First-principles data

## cerium tantalum nitride [R3c]
DFT-r2SCAN results
V/N: 12.9 Å³ per atom

## rutile ruthenium oxide
DFT-PBE results
V/N: 10.6 Å³ per atom
observed: volume 10.45 Å³/atom (diffraction)

## AgPbSeF [R$\bar{3}$m]
r2SCAN+rVV10 results
formation energy per atom: -1.13 eV per atom

## 3R-WS2 [R3m], sheet, 4 layers
PBE+D3(BJ) results
cleavage energy E$_{cl}$: 0.58 J/m²

## anhydrous zinc sulfate [I$\bar{4}$]
DFT-PBEsol results
Voigt–Reuss–Hill shear modulus: 11.08 GPa
Hill-averaged Young's modulus: 27.85 GPa
C$_{11}$: 33.80 GPa
C$_{12}$: 2.05 GPa
C$_{13}$: 18.79 GPa

## Hg2MnPt3Se6 [P-3m1]
DFT-r2SCAN results
relative contribution of selenium p orbitals to the density of states at the Fermi energy: 46 %

## cubic gallium(III) nitride, +2.25% strain applied along the [111] axis
r2SCAN+D3(BJ) results
V/N: 11.8 Å³ per atom
observed: unstrained GaN (P63mc): volume 11.52 Å³/atom (diffraction)

## Ca2CdSnF8 [P4mm]
HSE06@PBE results
theoretical direct band gap: 4.598 eV

## La$_2$Cr$_3$O$_{12}$ [C222]
DFT-r2SCAN results
ρ: 3.30 g cm⁻³
energy relative to the most stable decomposition products: 45 meV/atom
cohesive energy of the solid: 5.53 eV per atom

## RbAuO2 [Cmcm]
r2SCANh results
magnetic moment per atom: 0.00 μB per atom

## cadmium silicon diphosphide [I$\bar{4}$2d]
r2SCANh results
magnetic moment per atom: 0.00 μB per atom

## Ga3AlAs4 [Cm], +0.5% biaxial strain in the (001) plane
DFT-PBE results
theoretical direct band gap: 0.741 eV
observed: Ga0.75Al0.25As (alloy, F-43m): band gap 1.81 eV (film, 300 K, direct, reflectivity)